DFT results

- CuLa [Cmcm, #63]: r2SCAN ⟨V<sub>Bader</sub>⟩(La) 26.6 Å³, ⟨V<sub>Bader</sub>⟩(Cu) 23.4 Å³
- Al<sub>3</sub>GaP<sub>4</sub> [P-43m, #215], H in an interstitial position, in the growth that favours it most: r2SCAN with HSE06 band edges ΔH<sub>f</sub> (E<sub>F</sub> = E<sub>VBM</sub> + E<sub>g</sub>/2) 2.06 eV
- γ-SeO2 [Pmc21]: r2SCAN+rVV10 V/N 13.9 A^3/atom [measured: SeO2 (P42/mbc): volume 14.58 Å³/atom (139 K, diffraction)]
- Mo<sub>3</sub>Te<sub>4</sub>Se<sub>2</sub> [P3m1, #156]: r2SCAN+rVV10 and r2SCAN polaron binding energy E<sub>p</sub> (holes) 3.0 meV, ⟨ħω_LO⟩ 31 meV
- Ti<sub>4</sub>InN<sub>2</sub>S [P-6m2, #187]: r2SCAN spectral width of the hyperbolic regime 0.00 eV, absorptive part ε<sub>2</sub> of the interband dielectric function averaged from 800 to 2500 nm 32
- CaAl4O7 [C2/c], electrons: HSE06 with spin–orbit coupling Seebeck coefficient α for a doping density of 1e+18/cm³ at 600 K -475 uV/K, Seebeck coefficient α for a doping density of 1e+19/cm³ at 600 K -280 uV/K, Seebeck coefficient α for a doping density of 1e+20/cm³ at 600 K -111 uV/K
- SnMnAg<sub>2</sub>S<sub>4</sub> [Pmn2<sub>1</sub>, #31]: r2SCAN hull distance 5 meV atom⁻¹, cohesive energy 3.53 eV atom⁻¹, D<sub>calc</sub> 4.55 g cm⁻³, ΔH<sub>f</sub> (incl. SOC) -0.524 eV atom⁻¹ [measured: density 4.574 g/cm³ (agmantinite, orthorhombic, natural mineral, from X-ray cell)]
- Ga<sub>2</sub>Pd<sub>8</sub>S [C2/m, #12]: r2SCAN modulus of the sulfur nuclear quadrupole coupling e²Qq/h 2.14 MHz, highest-frequency S NQR line 1.07 MHz
- Ti3Ni2Pd2Sb4 [Pm]: r2SCAN ρλ along the worst axis 208 ×10⁻¹⁶ Ω m²
- CuRb<sub>2</sub>Cs<sub>3</sub>Sb<sub>2</sub> [R-3m, #166], +1.5% shear strain between [0001] and [11-20]: vdW-DF3-opt1 theoretical energy gap 0.85 eV
- VTaB [Pnma, #62]: r2SCAN per-atom electron population of the occupied Ta(5d) states 3.9, DOS-weighted average of E − E<sub>F</sub> over occupied Ta 5d states -2.40 eV, per-atom electron population of the occupied V(3d) states 3.9, DOS-weighted average of E − E<sub>F</sub> over occupied V 3d states -1.63 eV, per-atom electron population of the occupied B(2p) states 2.7, DOS-weighted average of E − E<sub>F</sub> over occupied B 2p states -2.91 eV
- HfO<sub>2</sub>, diffusion of interstitial Li, monoclinic, q=+1: r2SCAN (remark: this method missed its lab check) migration energy within the (1 0 0) plane 1.21 eV
- monoclinic ZrO<sub>2</sub>, La-on-Zr substitution neighboring a Mg-on-Zr substitution: r2SCAN metastable (2-/3-) CTL above the VBM 1.10 eV
- Tb3InN [Pm-3m]: r2SCAN (remark: metallic, and in good metals electrons carry most of the heat) K/G 1.35, longitudinal sound velocity 4.56 km s⁻¹, transverse sound velocity 2.78 km s⁻¹, average sound velocity 3.07 km s⁻¹, Debye temperature θ<sub>D</sub> 324 K, minimal lattice thermal conductivity (k<sub>min</sub>) 0.71 W/mK
- BiTeO4 [Cc]: r2SCAN hull distance 0.0 meV atom⁻¹, cohesive energy 3.88 eV atom⁻¹, D<sub>calc</sub> 7.90 g cm⁻³, ΔH<sub>f</sub> (incl. SOC) -1.132 eV atom⁻¹
- Ba<sub>3</sub>MgNb<sub>2</sub>O<sub>9</sub> (0001) deposited on Ta<sub>2</sub>O<sub>5</sub> (100): r2SCAN+rVV10 with HSE06 band edges E<sub>v</sub>(Ba<sub>3</sub>MgNb<sub>2</sub>O<sub>9</sub>) - E<sub>v</sub>(Ta<sub>2</sub>O<sub>5</sub>) 1.66 eV, E<sub>c</sub>(Ba<sub>3</sub>MgNb<sub>2</sub>O<sub>9</sub>) - E<sub>c</sub>(Ta<sub>2</sub>O<sub>5</sub>) 1.23 eV
- 1T-NbSe<sub>2</sub> [P-3m1, #164], Re-on-Nb substitution, 1 in 9: optB88-vdW substitution energy E<sub>sub</sub> 1.63 eV
- TlPd<sub>6</sub>V [P4/mmm, #123]: r2SCAN V 3d contribution to N(E<sub>F</sub>) in states per eV per V atom 1.09, Pd 4d contribution to N(E<sub>F</sub>) in states per eV per Pd atom 0.48, Tl 6s contribution to N(E<sub>F</sub>) in states per eV per Tl atom 0.034, Tl 6p contribution to N(E<sub>F</sub>) in states per eV per Tl atom 0.093
- defect chalcopyrite HgGa2S4 [I-4]: r2SCAN normalized first moment of the occupied S 3p projected density of states about the VBM -2.13 eV
- VLiO<sub>3</sub> [R3c, #161]: PBEsol, for one domain at 0 K absolute c-axis piezoelectric strain coefficient d<sub>33</sub> 9.2 pC/N
- A15 W3Si [Pm-3n]: PBEsol with spin–orbit coupling superconducting gap parameter Δ 0.13 meV, London length λ<sub>L</sub> 42 nm, ξ 740 nm, phonon-enhanced Sommerfeld coefficient 5.5 mJ/(K² mol of formula units), spin-summed density of states at the Fermi energy 0.40 per eV per atom, free-carrier plasma frequency 5.7 eV
- In<sub>3</sub>Sr [P6<sub>3</sub>/mmc, #194]: r2SCAN ΔH<sub>f</sub> -0.43 eV atom⁻¹
- Au<sub>3</sub>Ag<sub>3</sub>Fr<sub>2</sub>S<sub>4</sub> [P-1, #2]: PET-MAD-S 1.6 (machine-learned potential) (remark: doubtful: it relaxed to a cell whose proportions differ from the given one's by over 8%) transverse sound velocity v<sub>t</sub> of the polycrystalline aggregate 0.930 km s⁻¹, Debye characteristic temperature from elastic data 98.14 K
- Li<sub>3</sub>WO<sub>5</sub>H [P6<sub>3</sub>mc, #186]: r2SCAN V/N 14.4 A^3/atom
- PtHf [Cmcm, #63], on the lattice of TiPt: HISS mean density of states in a window of roughly ±0.2 eV centred on E<sub>F</sub> 0.352 states/eV per atom, average electron speed at the Fermi level 4.312 10⁵ m/s
- Al<sub>2</sub>Zn<sub>2</sub>Li<sub>5</sub> [P-3m1, #164]: r2SCAN Fermi-level density of states 0.26 per eV per atom
- C<sub>4</sub>H<sub>11</sub>N<sub>9</sub>O<sub>8</sub> [P-1, #2]: r2SCAN+rVV10 V/N 9.2 A^3/atom [measured: volume 9.83 Å³/atom (173 K, diffraction)]
- GaAu<sub>3</sub>Cu<sub>12</sub> [P4/mmm, #123]: r2SCAN V/N 12.8 A^3/atom
- TiCu<sub>2</sub>CaO<sub>4</sub> [C2/c, #15]: HSE06 ΔH<sub>f</sub> -2.19 eV atom⁻¹
- α-HIO<sub>3</sub>: r2SCAN+rVV10 electric field gradient V<sub>zz</sub> at H 2.96 ×10²¹ V/m², electric field gradient asymmetry η at the hydrogen nucleus 0.16, modulus of the hydrogen nuclear quadrupole coupling e²Qq/h 0.204 MHz, highest-frequency H NQR line 0.161 MHz, electric field gradient V<sub>zz</sub> at I -60.5 ×10²¹ V/m², electric field gradient asymmetry η at the iodine nucleus 0.38
- Zn<sub>7</sub>S<sub>3</sub>Te<sub>4</sub> [Imm2, #44]: MACE-MPA-0 (machine-learned potential) lowest Γ-point phonon frequency excluding acoustic modes (imaginary reported as negative) 32.99 cm⁻¹
- scheelite-type MoCaO<sub>4</sub> [I4<sub>1</sub>/a, #88], on the r2SCAN structure: LC-ωPBE theoretical energy gap 10.46 eV [measured: band gap 4.76 eV (single crystal, optical absorption edge)]